DFT results

Crystal, Space group, Theory, Heat of formation [eV atom⁻¹], experimental value
Cs2RbYF6, Fm-3m, r2SCAN meta-GGA, -3.6, -
SrFeO2F, Ima2, r2SCAN meta-GGA, -2.7, -
Ba3Sn2S, Cmmm, r2SCAN meta-GGA, -1.3, -
Al2PSb, R3m, r2SCAN meta-GGA, -0.4, -
ordered Cd0.5Zn0.5S, P-4m2, DFT (PBEsol), -0.7, -
fergusonite LuTaO4, C2/c, r2SCAN meta-GGA, -3.5, -
MnV4O5, P21/m, r²SCAN+U, -2.1, -
ordered Ta0.5Nb0.5N, P-6m2, vdW-DF-C09, -1.6, -
MgSb2, I4/mcm, r2SCAN meta-GGA, 0.0, -
B3NP2, Imm2, PET-OMat-S (machine-learned potential), -0.4, -
Ni3In7, Im-3m, r2SCAN meta-GGA, -0.2, "formation enthalpy = -176.9 kJ/mol (298.15 K, experimental value quoted from Schmid)"
RbCaFe4As4, P4/mmm, r2SCAN meta-GGA, -0.5, -
K2BaOTe, Cmcm, r2SCAN meta-GGA, -1.8, -
Ga2UO6, P-31m, r2SCAN meta-GGA, -2.6, -
Na3YF6, Fm-3m, r²SCAN+rVV10, -3.4, -
ThGe2O6, C2/m, r2SCAN meta-GGA, -2.6, -